First-principles data

Task: estimate the PBEsol, harmonic result for BeZnSn2As4 (space group I-4).
Answer: ratio of the lowest phonon gap's upper edge to its lower by PBEsol (1 if there is no gap) 1.89, zero-point energy by PBEsol 36.1 meV per atom and vibrational entropy at 298 K by PBEsol 264.8 J/(mol K)

Q: What does GGA-PBEsol give for fluorite-type lutetium dihydride (LuH2) (space group Fm-3m)?
A: The lowest optical phonon at the zone centre (negative if imaginary) is 1000 cm⁻¹, the mean linear thermal expansion coefficient at 300 K is 5.854 10⁻⁶/K, the mean Grüneisen parameter at 300 K is 0.990, the heat capacity at constant pressure at 300 K is 32.28 J/(mol K) and the entropy at 298.15 K is 44.28 J/(mol K).

In the lab, CoAl (Pm-3m) shows a standard entropy of 54.4 J/(mol K) (cubic, 298 K).
Q: What does GGA-PBEsol give for B2 cobalt aluminide (CoAl)?
A: The mean linear thermal expansion coefficient at 300 K is 9.141 10⁻⁶/K, the mean Grüneisen parameter at 300 K is 1.666, the heat capacity at constant pressure at 300 K is 43.90 J/(mol K) and the entropy at 298.15 K is 42.24 J/(mol K).

Q: What does GGA-PBEsol give for ZrYB4 (space group Pmmm)?
A: The mean linear thermal expansion coefficient at 300 K is 5.386 10⁻⁶/K, the mean Grüneisen parameter at 300 K is 1.301, the heat capacity at constant pressure at 300 K is 102.54 J/(mol K) and the entropy at 298.15 K is 79.74 J/(mol K).

Q: What does GGA-PBEsol give for ordered Ge0.5Si0.5C (space group P-4m2)?
A: The lowest optical phonon at the zone centre (negative if imaginary) is 282.2 cm⁻¹, the mean linear thermal expansion coefficient at 300 K is 2.844 10⁻⁶/K, the thermal expansion coefficient across the c axis at 300 K is 2.794 10⁻⁶/K, the thermal expansion coefficient along the c axis at 300 K is 2.945 10⁻⁶/K, the mean Grüneisen parameter at 300 K is 0.769 and the heat capacity at constant pressure at 300 K is 30.24 J/(mol K).

Q: What does GGA-PBEsol give for AlBP2 (space group R3m)?
A: The lowest optical phonon at the zone centre (negative if imaginary) is 128.8 cm⁻¹, the mean linear thermal expansion coefficient at 300 K is 4.006 10⁻⁶/K, the thermal expansion coefficient across the c axis at 300 K is 5.112 10⁻⁶/K, the thermal expansion coefficient along the c axis at 300 K is 1.795 10⁻⁶/K, the mean Grüneisen parameter at 300 K is 0.654 and the heat capacity at constant pressure at 300 K is 74.76 J/(mol K).

Task: estimate the PET-MAD, harmonic (on a structure that the potential relaxed and DFT didn't) result for GaInSrTe4 (space group I222) (element: Sr).
Answer: ratio of the lowest phonon gap's upper edge to its lower (1 if there is no gap) by a learned potential 1.06, zero-point energy by a learned potential 19.3 meV per atom, vibrational entropy at 298 K by a learned potential 324.8 J/(mol K), harmonic heat capacity at 298 K by a learned potential 170.1 J/(mol K), mean frequency of Sr's vibrations by a learned potential 78 cm⁻¹ and root-mean-square displacement of Sr along one axis at 298 K by a learned potential 0.146 Å

In the lab, LiO (P63/mmc) shows a heat capacity of 16.88 cal/(mol K) for Li2O2 (298 K).
Q: What does GGA-PBEsol give for hexagonal LiO (space group P63/mmc)?
A: The lowest optical phonon at the zone centre (negative if imaginary) is 134.4 cm⁻¹, the mean linear thermal expansion coefficient at 300 K is 24.39 10⁻⁶/K, the thermal expansion coefficient across the c axis at 300 K is 26.02 10⁻⁶/K, the thermal expansion coefficient along the c axis at 300 K is 21.12 10⁻⁶/K, the mean Grüneisen parameter at 300 K is 1.498 and the heat capacity at constant pressure at 300 K is 2.289 k_B per atom.

Q: What does PET-OMAD-S (machine-learned potential) give for B2NP (space group P3m1)?
A: The entropy at 298.15 K is 34.028 J/(mol K).

Q: What does PBEsol, quasi-harmonic to first order, at constant pressure, with the electrons' part, if any give for Sn2RuZr6 (space group P-62m)?
A: The heat capacity at constant pressure at 300 K by PBEsol is 225.0 J/(mol K).

Q: What does PBEsol, harmonic give for V2TiH6 (space group I4/mmm) (element: H)?
A: The ratio of the lowest phonon gap's upper edge to its lower (1 if there is no gap) by PBEsol is 3.36, the zero-point energy by PBEsol is 178.3 meV per atom, the vibrational entropy at 298 K by PBEsol is 76.5 J/(mol K), the harmonic heat capacity at 298 K by PBEsol is 78.3 J/(mol K), the mean frequency of H's vibrations by PBEsol is 1314 cm⁻¹ and the root-mean-square displacement of H along one axis at 298 K by PBEsol is 0.123 Å.

Q: What does a learned potential, harmonic, at constant volume, on a structure that the potential relaxed and DFT didn't give for BiCuSr (space group P63/mmc) (element: Sr)?
A: The harmonic heat capacity at 298 K by a learned potential is 73.2 J/(mol K).

Task: estimate the self-consistent phonons (a learned potential corrected by r2SCAN, on DFT's structure as the potential relaxed it when warm) result for half-Heusler NiHoSb.
Answer: temperature from which it is stable by SCPH in a potential corrected to r2SCAN 0.0 K, static frequency of the softest mode that doubles the cell at 600 K by SCPH in a potential corrected to r2SCAN 81 cm⁻¹, static frequency of the lowest optical mode at Γ at 600 K by SCPH in a potential corrected to r2SCAN 155 cm⁻¹, static frequency of the lowest optical mode at Γ, if it's polar, at 600 K by SCPH in a potential corrected to r2SCAN 155 cm⁻¹, lowest static frequency in the superlattice at 600 K by SCPH in a potential corrected to r2SCAN 56 cm⁻¹ and vibrational entropy at 600 K by SCPH in a potential corrected to r2SCAN 160.8 J/(mol K)

As measured, ThOTe (P4/nmm) has a volume of 21.47 Å³/atom (diffraction).
Q: What does PET-OMat, anharmonic (SCPH), at 300 K, on a structure that the potential relaxed and DFT didn't give for ThOTe (thorium oxytelluride) (space group P4/nmm) (temperature: 300)?
A: The volume at 300 K by SCPH in a learned potential is 22.21 Å³ per atom and the vibrational entropy at 300 K by SCPH in a learned potential is 102.9 J/(mol K).

Task: estimate the GGA-PBEsol result for ordered Mg0.5Cd0.5Te (space group P3m1).
Answer: lowest optical phonon at the zone centre (negative if imaginary) 31.38 cm⁻¹, mean linear thermal expansion coefficient at 300 K 3.751 10⁻⁶/K, thermal expansion coefficient across the c axis at 300 K 4.363 10⁻⁶/K, thermal expansion coefficient along the c axis at 300 K 2.527 10⁻⁶/K, mean Grüneisen parameter at 300 K 0.371 and heat capacity at constant pressure at 300 K 47.90 J/(mol K)

Experimentally, SnTe (Fm-3m) has a linear thermal expansion coefficient of 21.3 10⁻⁶/K (298 K), a heat capacity of 12.422 cal/(mol K) (298 K) and a standard entropy of 101.3 J/(mol K) (298 K).
Task: estimate the GGA-PBEsol result for rocksalt tin telluride (SnTe) (space group Fm-3m).
Answer: mean linear thermal expansion coefficient at 300 K 18.32 10⁻⁶/K, mean Grüneisen parameter at 300 K 1.988, heat capacity at constant pressure at 300 K 50.82 J/(mol K) and entropy at 298.15 K 99.62 J/(mol K)